Heat capacity at 300 K, by material and method

B20 MnSi. Calculations give 44.2 J/(K mol MnSi) with r2SCAN, quasi-harmonic to first order, at constant pressure, with the electrons' part, if any and 44.2 J/(K mol MnSi) with r²SCAN. Measurements give 10.99 cal/(mol K) (heat capacity, 293 K), 45.9 J/(mol K) (heat capacity, B20, 298.15 K) and 45.93 J/(mol K) (heat capacity, 298.15 K).

Ni3Sn4 (C2/m). Calculations give 173.6 J/(K mol Ni3Sn4) with r²SCAN. In the lab it is 177 J/(mol K) (heat capacity, 298 K).

Ga-I. Calculations give 24.84 J/(K mol Ga) with PET-OMAD-S (machine-learned potential), 24.84 J/(K mol Ga) with GGA-PBEsol and 24.8 J/(K mol Ga) with r²SCAN. Experiment gives 25.8 J/(mol K) (heat capacity, orthorhombic).

BaH2 (Pnma). Calculations give 46.23 J/(K mol BaH2) with r²SCAN, 47.07 J/(K mol BaH2) with PET-OMAD-S (machine-learned potential) and 46.14 J/(K mol BaH2) with GGA-PBEsol. Measurements give 46 J/(mol K) (heat capacity, 298 K).

bcc Ta. Calculations give 25.52 J/(K mol Ta) with GGA-PBE, 24.65 J/(K mol Ta) with PET-OMAD-S (machine-learned potential), 25.42 J/(K mol Ta) with GGA-PBEsol and 25.4 J/(K mol Ta) with r²SCAN. Experiment gives 25.4 J/(mol K) (heat capacity, 298.15 K, evaluated compilation), 25.3 J/(mol K) (heat capacity, 293 K) and 25 J/(mol K) (heat capacity, 273 to 373 K).

orthorhombic Ba2SiO4. Calculations give 136.5 J/(K mol Ba2SiO4) with r2SCAN, quasi-harmonic to first order, at constant pressure, with the electrons' part, if any and 137.2 J/(K mol Ba2SiO4) with r²SCAN. In the lab it is 134.9 J/(mol K) (heat capacity, 298 K).

AlB2 (P6/mmm). Calculations give 48.9 J/(K mol AlB2) with PET-OMAD-S (machine-learned potential), 47.91 J/(K mol AlB2) with DFT-LDA, 48.66 J/(K mol AlB2) with GGA-PBEsol, 48.9 J/(K mol AlB2) with r2SCAN, quasi-harmonic to first order, at constant pressure, with the electrons' part, if any and 48.09 J/(K mol AlB2) with r²SCAN. In the lab it is 43.64 J/(mol K) (heat capacity, AlB2 type).

face-centered cubic Al. Calculations give 23.43 J/(K mol Al) with PET-OMAD-S (machine-learned potential), 23.4 J/(K mol Al) with r²SCAN, 24.01 J/(K mol Al) with GGA-PBE, 23.85 J/(K mol Al) with DFT-LDA and 23.8 J/(K mol Al) with GGA-PBEsol. In the lab it is 24.3 J/(mol K) (heat capacity, 300 K) and 24.4 J/(mol K) (heat capacity, near room temperature).